DFT results

Crystal & Symmetry & System & Functional & Remark & Result & experiment \\
\hline
zinc-blende AlAs & #216 & (Si_Al + Be_Al) complex & hybrid DFT (HSE06) & shallow levels aren't counted & sole stable charge state q 0 e & - \\
cubic PtAg3 & #221 & at 8 gigapascals & DFT (LDA) & - & minimum optical phonon frequency ω_min at the Γ point (imaginary modes negative) 133.2 1/cm & - \\
MgGeAs2(001) grown on InGaAs2(001) [zincblende (100)] & - & - & r2SCAN+rVV10 & - & closest atomic contact across the interface 2.44 Å & - \\
delta-TaNi3 & - & - & WC & - & average DOS within approximately ±0.2 eV of the Fermi level 0.620 states/eV per atom & - \\
tetragonal K2NaIrO4 & #82 & - & hybrid DFT (HSE06) & - & largest unsigned sphere-projected magnetic moment among iridium sites 0.70 μB; largest unsigned sphere-projected magnetic moment among oxygen sites 0.21 μB & - \\
chalcopyrite MgSnAs2 & #122 & - & DFT (r2SCAN) & - & structural energy difference, α-NaFeO2-type minus given structure 183 meV atom⁻¹ & - \\
rhombohedral BiI3 & R-3 & I vacancy & hybrid DFT (HSE06) & further charges may be stable & (1+/1-) level relative to the valence band maximum 1.75 eV; (1+/1-) level's depth below the conduction band minimum 1.34 eV & - \\
LiNbO3-type MgTiO3 & - & Te_Ti, on 1 of 8 sublattice sites & AM05 & - & calculated largest energy gap near the Fermi level 2.049 eV; calculated HOMO-LUMO energy gap ΔEHL 2.049 eV & undoped MgTiO3 (R-3): band gap = 3.7 eV (298 K) \\
monoclinic AsSe2 & #5 & - & r2SCAN+SOC & - & undoped Seebeck coefficient along the best-conducting direction at 600 K 299 μV/K; undoped Seebeck coefficient along the best-conducting direction at 900 K 209 μV/K; Seebeck coefficient S of the undoped material at 600 K along the axis of second-highest conductivity 744 μV/K; Seebeck coefficient S of the undoped material at 900 K along the axis of second-highest conductivity 485 μV/K; zero-doping Seebeck coefficient at 600 K in the third most conductive principal direction -1061 μV/K; zero-doping Seebeck coefficient at 900 K in the third most conductive principal direction -748 μV/K & - \\
Cmcm Zr3AlN(001) on R-3m RbLuS2(0001) & - & - & r2SCAN+rVV10 & this method failed a lab check: work of separation & W_sep 0.26 J m-2 & - \\
tetragonal CaAgO2 & #123 & cell parameters taken from SrAgO2 & hybrid DFT (HSE06) & - & minimum optical phonon frequency ω_min at the Γ point (imaginary modes negative) -79.02 1/cm & - \\
orthorhombic MnV2SbO8 & #65 & - & r2SCAN+U & - & incompressibility 232 GPa & - \\
cubic Mg2NiIr & #225 & - & DFT (r2SCAN) & - & calculated Eg (with SOC) 0.00 eV & - \\
SrAl2O4 & P63 & - & GW (G0W0@r2SCAN) & - & calculated direct band gap 7.19 eV; quasi-particle pole strength at the valence band top 0.80; quasiparticle renormalization factor Z at the CBM 0.87; calculated Eg (with SOC) 7.19 eV; calculated direct gap Eg,dir with spin-orbit coupling included 7.19 eV & SrAl2O4 (P21): band gap = 6.5 eV, optical gap = 6.5 eV (onset of fundamental absorption in VUV spectra) \\
rhombohedral ZrTiSe2H2Br2 & #160 & SL with (m, n) = (2, 2) & rev-vdW-DF2 & - & atomic volume 17.9 A^3/atom & - \\
infinite-layer SrNiO2 & - & - & PBEsol+SOC & - & magnetization M 0.14 μB/atom & - \\